DFT results

| Formula | Symmetry | Case | Theory | Remark | Result | measured |
|---|---|---|---|---|---|---|
| Ag3Au5(110) surface | Cmmm, no. 65 | - | r2SCAN | - | E_vac − EF 4.82 eV | - |
| La5Ga5Al2 | C2/m, no. 12 | - | r2SCAN | - | ε1 at 633 nm -1.5; imaginary permittivity ε″ at 633 nm 21 | - |
| TaVO5 | Pnma, no. 62 | - | r2SCAN | - | Raman shift of the strongest line 781 cm^-1; percentage of the total Raman spectral area in the strongest line 16; scattering efficiency of the strongest Raman-active phonon 430 ×10⁻⁹ per cm per sr; total Raman efficiency S_tot 2600 ×10⁻⁹ per cm per sr; average electronic dielectric constant 4.38 | - |
| YCrNi6 | P4/mmm, no. 123 | - | r2SCAN | - | formation enthalpy -0.03 eV per atom | - |
| CaZn3F8 | Cm, no. 8 | - | r2SCAN | - | B0 80 GPa | - |
| Nb2W2O11 | R-3m, no. 166 | - | rVV10 | doubtful | harmonic average of the effective mass of holes over crystal directions 2.611 mₑ | - |
| Cr3B7O13Br | F-43c | - | r²SCAN+U | - | phonon free energy Fph(50 K) 114 meV per atom; phonon free energy Fph(100 K) 113 meV per atom; phonon free energy Fph(200 K) 108 meV per atom; phonon free energy Fph(298 K) 99 meV per atom; phonon free energy Fph(600 K) 43 meV per atom; phonon free energy Fph(1000 K) -80 meV per atom | - |
| FrK5F6 | C2/m | - | r²SCAN shifted to the HSE06 gap | - | refractive index in the long-wavelength limit 1.44; high-frequency dielectric constant ε∞ 2.08; RI at 589 nm 1.45; long-wavelength birefringence 0.001; optical birefringence at 589 nm 0.001; Abbe number 86 | - |
| Aurivillius-phase La2Bi2Ti3O12 | - | - | HSE06 | - | high-frequency dielectric constant ε∞ 5.36; lowest optical phonon frequency ω_opt(Γ) -49 cm^-1; highest Γ-point phonon frequency including LO–TO splitting 871 cm^-1 | - |
| Sr4CaSi3 | I4/mcm | - | r2SCAN | - | plasma frequency ωp 0.48 eV; Fermi velocity vF (rms) 1.82 ×10⁵ m/s; ρλ 532 ×10⁻¹⁶ Ω m²; min. plasma freq. 0.43 eV; maximum plasma frequency 0.50 eV; resistivity–mean free path product along the best axis 475 ×10⁻¹⁶ Ω m² | - |
| ordered Mg0.5Zn0.5Au | P63/mmc, no. 194 | - | r2SCAN | - | volume-specific absorption cross-section σ_abs/V of a small sphere in H₂O (400–700 nm) 22 μm²/μm³; volume-specific absorption cross-section σ_abs/V of a small sphere in H₂O (700–1350 nm) 3.1 μm²/μm³ | - |
| Nb8N | P42/mnm, no. 136 | - | r2SCAN | - | formation enthalpy -0.33 eV per atom | - |
| RbMoO(PO4)Cl | P4/nmm, no. 129 | - | r²SCAN+U and HSE06 | - | high-frequency dielectric constant ε∞ 2.82; lattice contribution to the static dielectric constant 5.00; refractive index 1.68; linear birefringence 0.064; normal-incidence reflectance below the band gap 0.064; electronic polarizability αe 14.3 Å³ per formula unit | - |
| SrW2O6 | C2/m, no. 12 | - | Boltzmann equation in r²SCAN | - | coherence fraction κC/(κP + κC) at 300 K from r2SCAN BTE calculations 2.82 %; highest-to-lowest directional ratio of lattice thermal conductivity κl at 300 K obtained by solving the BTE with r2SCAN force constants 2.01; lattice thermal conductivity along the least conductive direction at 300 K (BTE, r2SCAN) 3.77 W/(m·K); average frequency-normalised phonon linewidth at 300 K (Boltzmann transport, r2SCAN) 1.60 %; Tr(κL)/3 at 300 K from DFT (r2SCAN) and the Boltzmann transport equation 6.23 W/(m·K) | - |
| Cu2V2O7 | Fdd2 | - | r2SCAN | - | site magnetic moment (max.) 0.65 μB; μ0M 0.00 T; E(lowest non-FM order) − E(FM) -10 meV per magnetic atom | ordered moment = 0.84 μB (for Cu, 5 K, neutron powder diffraction) |
| Y2PSe | R-3m, no. 166 | - | r2SCAN | - | Bader volume averaged over Y sites 15.5 Å³; Bader volume averaged over P sites 30.6 Å³; Bader volume averaged over Se sites 32.2 Å³ | - |
| Hg9Li | Pmmm, no. 47 | - | PBEsol | - | formation enthalpy -0.10 eV per atom | - |
| La2O2(CN2) | P-3m1, no. 164 | p-type conduction | r²SCAN with spin–orbit coupling | - | 300 K Seebeck coefficient when doped to 1e+18 carriers per cubic centimeter 815 μV/K; 300 K Seebeck coefficient when doped to 1e+19 carriers per cubic centimeter 616 μV/K; 300 K Seebeck coefficient when doped to 1e+20 carriers per cubic centimeter 418 μV/K; 300 K Seebeck coefficient when doped to 1e+21 carriers per cubic centimeter 215 μV/K | - |
| Ag4Pd4Ge | I4/mmm, no. 139 | - | PBEsol | - | C33 184.4 GPa; C44 53.73 GPa; Poisson's ratio (Voigt–Reuss–Hill average) 0.377; longitudinal wave velocity of the polycrystalline aggregate 4.329 km s⁻¹; polycrystalline transverse sound velocity 1.927 km s⁻¹; elastic-constant Debye temperature TD 259.9 K | - |
| LaCu4AsP2 | P4/nmm, no. 129 | - | r2SCAN | - | unscreened Drude plasma energy 3.03 eV; smallest eigenvalue of the unscreened plasma frequency tensor 2.64 eV; lowest volume plasmon energy Ep 15.61 eV; solar absorptivity of the opaque material 52 %; light transmittance τv of a 10 nm layer 20 %; spectral width of the hyperbolic regime 0.00 eV | - |
| CeAc3O6 | R-3 | - | r²SCAN+U | - | fully spin-polarised energy range at the top of the valence band 3.13 eV; energy of the other spin channel's band edge above the conduction band minimum 0.03 eV | - |
| half-Heusler HfIrSb | F-43m, no. 216 | - | HSE06 | - | formation enthalpy -1.19 eV per atom | - |
| ZrBi | P4/nmm, no. 129 | - | r²SCAN+rVV10 | - | volume-specific absorption cross-section σ_abs/V of a small sphere in H₂O (400–700 nm) 13 μm²/μm³; volume-specific absorption cross-section σ_abs/V of a small sphere in H₂O (700–1350 nm) 5.6 μm²/μm³ | - |
| Na2PuSnCl8 | P2/m, no. 10 | - | r²SCAN+U | - | Bader volume averaged over Na sites 9.4 Å³; Bader volume averaged over Pu sites 20.9 Å³; Bader volume averaged over Sn sites 17.1 Å³; Bader volume averaged over Cl sites 34.6 Å³ | - |